Formula	Symmetry	System	Method	Remark	Result	experiment
MgCu2-type CaAl₂	-	-	BEEF-vdW	-	lattice parameter along the a axis 7.985 Å	a = 8 Å (C15)
Zn₂SnGeN₄	I-4, No. 82	under uniaxial strain of +1% in the [001] direction	r2SCAN meta-GGA	-	lattice parameter along the a axis 4.629 Å; c lattice constant 9.258 Å; crystal density 6.330 g/cm³; mean nearest-neighbour distance 1.940 Å; shortest Zn–X distance (X in the first shell) 2.037 Å; longest center-to-vertex distance in the Zn coordination polyhedron 2.058 Å	-
La₅RuSe₄	I4/m, No. 87	-	r2SCAN meta-GGA	-	lattice parameter along the a axis 9.600 Å; c lattice constant 6.252 Å; crystal density 6.407 g/cm³; mean nearest-neighbour distance 2.907 Å	-
rock-salt TiC	Fm-3m, No. 225	-	DFT (PBEsol)	-	lattice parameter along the a axis 4.293 Å	a = 4.315 Å (NaCl type (B1))
Na₂NiZnO₄	P2/m, No. 10	under uniaxial strain of -2.4% in the [100] direction	r2SCAN meta-GGA	-	lattice parameter along the a axis 5.127 Å; lattice parameter b 2.951 Å; c lattice constant 5.524 Å; crystal density 4.896 g/cm³; mean nearest-neighbour distance 2.032 Å; shortest Ni–X distance (X in the first shell) 1.899 Å	-
AuCu3-type UIn₃	-	-	DFT (PBEsol)	-	lattice parameter along the a axis 4.558 Å; crystal density 10.22 g/cm³; mean nearest-neighbour distance 3.223 Å	a = 4.601 Å (AuCu3-type cubic, quoted from earlier work)
Te	P3₁21, No. 152	substitutional beryllium (Be_{Te}), 3.7% Be doping	r2SCAN meta-GGA	doubtful: the k-mesh, or the interpolation on it, may be too coarse	lattice parameter along the a axis 4.604 Å; c lattice constant 5.297 Å; ⟨d⟩ from the doped site to its 2 NNs 2.489 Å; relative change in volume per atom -11.24 %	-
Ca2MoSeO8	I-4	-	HSE06 hybrid DFT	-	lattice parameter along the a axis 5.164 Å; c lattice constant 11.56 Å; crystal density 4.127 g/cm³; mean nearest-neighbour distance 1.828 Å; shortest Mo–X distance (X in the first shell) 1.764 Å; longest center-to-vertex distance in the Mo coordination polyhedron 1.764 Å	-
BaSrMgH6	P3m1	-	HSE06 hybrid DFT	-	lattice parameter along the a axis 5.577 Å; c lattice constant 4.367 Å; crystal density 3.604 g/cm³; mean nearest-neighbour distance 2.109 Å	-
Hf6SnBi2	P-62m	P-62m order with 50% unlike pairs	r2SCAN meta-GGA	-	lattice parameter along the a axis 7.651 Å; c lattice constant 4.047 Å; crystal density 13.01 g/cm³; mean nearest-neighbour distance 2.903 Å	-
Au2CuIn2Sn	P-4m2	Al substituting for In (4-fold site), 1 in 8	r2SCAN meta-GGA	-	lattice parameter along the a axis 4.527 Å; c lattice constant 6.332 Å; ⟨d⟩ from the doped site to its 4 NNs 2.559 Å; relative change in volume per atom -1.817 %	-
LaRhO3	Pnma	-	r2SCANh	-	lattice parameter along the a axis 5.711 Å; lattice parameter b 7.888 Å; c lattice constant 5.516 Å	a = 5.7, b = 7.897, c = 5.524 Å (294 K, diffraction, on the paper's own axes)
SnZrSe₂Te₂	Cm, No. 8	-	r2SCAN+D3(BJ)	-	lattice parameter along the a axis 14.86 Å; lattice parameter b 3.854 Å; c lattice constant 7.010 Å; crystal density 5.832 g/cm³; mean nearest-neighbour distance 2.745 Å; β (conventional cell) 117.9 degrees	-
VHfTaO₆	P4₂nm, No. 102	-	r2SCAN meta-GGA	-	lattice parameter along the a axis 4.729 Å; c lattice constant 9.298 Å; crystal density 8.088 g/cm³; mean nearest-neighbour distance 2.002 Å	-
monoclinic BaIrO₃	C2/m, No. 12	-	r2SCAN meta-GGA	-	lattice parameter along the a axis 10.03 Å; lattice parameter b 5.758 Å; c lattice constant 15.15 Å; β (conventional cell) 104.1 degrees	a = 10.018, b = 5.752, c = 15.187 Å (single crystal, 295 K, single-crystal XRD, on the paper's own axes)
chalcopyrite CdGeAs₂	I-42d, No. 122	-	revTPSS	-	lattice parameter along the a axis 5.990 Å; c lattice constant 11.289 Å	a = 5.945, c = 11.215 Å (tetragonal chalcopyrite, high-resolution XRD)